The element V has an atomic electron affinity of 0.53 eV. The element Cr has an atomic electron affinity of 0.68 eV. What is the atomic electron affinity of Mn? It is zero or negative, since the atom doesn't bind an extra electron. Tables give the atomic electron affinity of Fe as 0.15 eV. The element Co has an atomic electron affinity of 0.66 eV. Ni has an atomic electron affinity of 1.16 eV.